Simulation summary

potassium metaantimonate in Pm-3m | DFT-r2SCAN | magnetic moment: 0.00 Bohr magnetons per atom
InPt2Li in I4/mmm | DFT-r2SCAN | room-temperature resistivity: 4.2 μΩ·cm
fluorite-type barium bromide in Fm-3m | an estimate of Eu²⁺'s light (r2SCAN+U ΔSCF and a learned potential's force constants) | estimated ΔE_Stokes(Eu²⁺): 0.10 eV | estimated spectral width of the luminescence band of divalent europium at 300 K: 119 meV
Pm2CaO4 in Pbam | DFT-r2SCAN | mass per unit volume: 6.29 g/cm³
YbBa2I6 in P-62m | r2SCAN+rVV10 | cell volume per atom: 38.2 A^3/atom
In2Se3 in Cc | GW (G0W0@r2SCAN) | calculated Eg: 1.81 eV [lab value: In2Se3 (phase not stated): band gap 1.3 eV]
BiTaO3S in P21/m | DFT-PBE | cell volume per atom: 17.7 A^3/atom
NbO2I in P2_1/m | DFT-r2SCAN | electron effective mass m*: 0.78 m0
cubic perovskite NiTlF3 | DFT-r2SCAN | largest site-resolved magnetic moment: 1.70 μ_B | net magnetization: 0.00 T | E(lowest non-FM order) − E(FM): -95 meV per magnetic atom [lab value: NiTlF3 (6H, P63/mmc): saturation moment per atom 0.084 μB (77 K)]
zincblende gallium(III) arsenide, (001)-plane biaxial strain: +1.2% | HSE03 | calculated minimum direct band gap: 1.041 eV [lab value: unstrained GaAs (cubic, F-43m): band gap 1.42 eV (direct)]
CuAg4TlSe3 in C2/m | DFT-r2SCAN | cell volume per atom: 21.4 A^3/atom
TaNb in P4/nmm | DFT-PBEsol | frequency of the lowest Γ-point optical mode (negative values denote imaginary frequencies): 103.2 1/cm | ρab (phonon-limited, 300 K): 17.43 μΩ·cm | phonon contribution to the c-axis resistivity at 300 K: 16.33 μΩ·cm | electron-phonon interaction constant lambda: 1.079 | electronic mean free path at T = 300 K: 2.942 nm [lab value: Nb0.5Ta0.5 (alloy, Im-3m): resistivity 16.66 μΩ cm (300 K, drawn wire); TaNb (alloy, Im-3m): electron–phonon coupling constant 0.708 (by McMillan's formula)]
ScIn6BN8 in P-42m | GFN1-xTB (tight binding) | frequency of the lowest Γ-point optical mode (negative values denote imaginary frequencies): 69.81 1/cm
Mg4I3Br5, nanosheet | DFT (LDA) | EA: 2.70 eV
SrCaH4 in P4/mmm, 1 + 1 superlattice | PBE+D3(BJ) | bulk modulus: 41 GPa
MnCsSe2 in I-4m2 | r2SCAN+rVV10 | mass per unit volume: 4.84 g/cm³ | energy relative to the most stable decomposition products: 149 meV/atom | E_coh per atom: 3.40 eV per atom | D(EF): 0.46 per eV per atom
BiPbNa2 in Fm-3m | r2SCAN+rVV10 | lowest of the three principal plasma energies: 7.18 eV | solar absorptivity of a planar surface: 12 % | negative of the ratio of the real to the imaginary part of the permittivity at 800 nm: 2.12 | intermediate principal plasma energy normalized to the largest: 1
Fe4ZrP2H in Pmn2_1 | DFT-r2SCAN | largest site-resolved magnetic moment: 2.40 μ_B | net magnetization: 1.15 T | magnitude of the spin polarization at the Fermi level: 23 % | E(lowest non-FM order) − E(FM): 55 meV per magnetic atom
TaRhCo2 in P4/mmm | SevenNet-l3i5 (machine-learned potential) | frequency of the lowest Γ-point optical mode (negative values denote imaginary frequencies): 63.19 1/cm
AlCo3Zr2 in P-3m1 | DFT-r2SCAN | largest site-resolved magnetic moment: 1.19 μ_B | net magnetization: 0.26 T | magnitude of the spin polarization at the Fermi level: 89 % | E(lowest non-FM order) − E(FM): 45 meV per magnetic atom
CdAgBS3 in C222_1 | r2SCANh | ΔHf: -0.50 eV per atom
GdCs5O4 in Cmc2_1 | DFT-r2SCAN | mass per unit volume: 4.97 g/cm³ | energy relative to the most stable decomposition products: 57 meV/atom | E_coh per atom: 3.62 eV per atom
Ni3Ho3C2 in Imm2 | DFT-r2SCAN | cell volume per atom: 15.8 A^3/atom
CoFe3LaP12 in R-3 | DFT-r2SCAN | cell volume per atom: 13.9 A^3/atom